| crystal | symmetry | case | method | remark | result | observed |
|---|---|---|---|---|---|---|
| monoclinic Cu$_{2}$Na$_{2}$S$_{4}$Sn | C2/m | - | r²SCAN | - | average volume per atom 19.2 Å3/atom | - |
| orthorhombic barium orthosilicate | - | - | r²SCAN | - | average linear thermal expansion coefficient at 300 K 15.1 ppm/K; thermodynamic Gruneisen parameter (300 K) 1.76; rate of pressure rise with temperature at constant volume at 300 K 3.5 MPa/K; relative volume increase due to zero-point motion 0.66 % of volume; equilibrium volume at 300 K 16.26 Å3/atom; ρ(300 K) 5.35 g/cc | volume = 15.84 Å³/atom (diffraction), density = 5.48 g/cm³ (Eu2+-activated phosphor) |
| monoclinic Cd$_{2}$PbSeTe$_{2}$ (010) | Cm | 4.5 Å slab | HSE12s | - | E$_{vac}$ − E$_{VBM}$ 5.74 eV | - |
| orthorhombic B$_{4}$InSb$_{5}$ | Imm2 | - | PBEsol | - | polycrystalline transverse sound velocity 2.818 km/s; Debye temperature derived from elastic moduli 341.7 K | - |
| monoclinic AlKP | C2/m | - | HSE06 | - | calculated electronic band gap 1.11 eV | - |
| tetragonal niobium oxytrichloride | P4$_{2}$/mnm | - | r²SCAN+rVV10 | - | D$_{calc}$ 3.17 g/cc | density = 3.05 g/cm³ |
| rhombohedral Ce$_{3}$InS$_{8}$Tl$_{3}$ | R$\bar{3}$m | - | r²SCAN+rVV10 | - | ΔH$_{f}$ -1.44 eV/atom | - |
| rhombohedral thallium bismuth sulfide | R$\bar{3}$m | hydrogen interstitial ($\mathrm{H_{i}}$), under the most favorable growth conditions for the defect | r²SCAN+rVV10 with HSE06 band edges | further charges may be stable | energy of defect formation with the Fermi level at the gap centre 1.33 eV | - |
| double perovskite cesium sodium iron chloride | - | - | PBE+D3 | - | average volume per atom 27.7 Å3/atom | volume = 27.64 Å³/atom (300 K, diffraction) |
| CoSi2 | Pnnm | - | LDA | - | ΔH$_{f}$ -0.33 eV/atom | CoSi2 (Fm-3m): formation enthalpy = -24.6 kcal/mol, or -0.356 eV/atom (298 K) |
| Ag2SeF6 | P42/mnm | - | r²SCAN shifted to the HSE06 gap | - | absorption threshold for vertical transitions at α = 1 μm⁻¹ 4.53 eV; calculated absorption onset relative to the band gap 0.35 eV; absorption threshold for vertical transitions at α = 10 μm⁻¹ 4.56 eV; α$_{direct}$ at λ = 589 nm 0.00 per μm; ideal solar conversion efficiency of a 0.5 micron thick PV cell without phonon-assisted absorption 0.0 % | - |
| monoclinic Ba$_{2}$O$_{5}$Y$_{2}$ | C2/m | - | r²SCAN | - | wavenumber shift per unit pressure of the highest-lying mode 6.1 cm-1/GPa; mode gamma of the highest-energy phonon 1.26; lowest mode gamma of vibrations at 50 cm-1 or higher 0.45; elastic bulk modulus 106 GPa | - |
| HfZrON2 | I4mm | - | r²SCAN | without LO-TO splitting | highest-frequency Γ mode without LO–TO splitting 777 cm^-1 | - |
| monoclinic Ca$_{2}$GaIrO$_{6}$ | P2$_{1}$/c | - | HSE06 | - | calculated electronic band gap 1.45 eV | - |
| orthorhombic CdSeSnTe | Pmn2$_{1}$ | cell parameters taken from SnGeSeTe | LDA | - | min. optical phonon freq. at Γ (imag. as negative) 25.45 cm^-1 | - |
| rhombohedral InNi$_{2}$O$_{6}$Sb | R3 | T/K = 600 | r²SCAN+U | - | lattice contribution to the thermal conductivity 6.0 W/m·K; κ$_{lat}$ without phonon-isotope scattering 6.1 W/m·K; lattice thermal conductivity including grain-boundary scattering (100 nm grains) 4.0 W/m·K; lattice component of thermal diffusivity 1.7 mm²/s; isochoric heat capacity per unit volume 3.46 MJ/(m³ K); heat-capacity-weighted anharmonic phonon linewidth as a percentage of frequency 3.0 | - |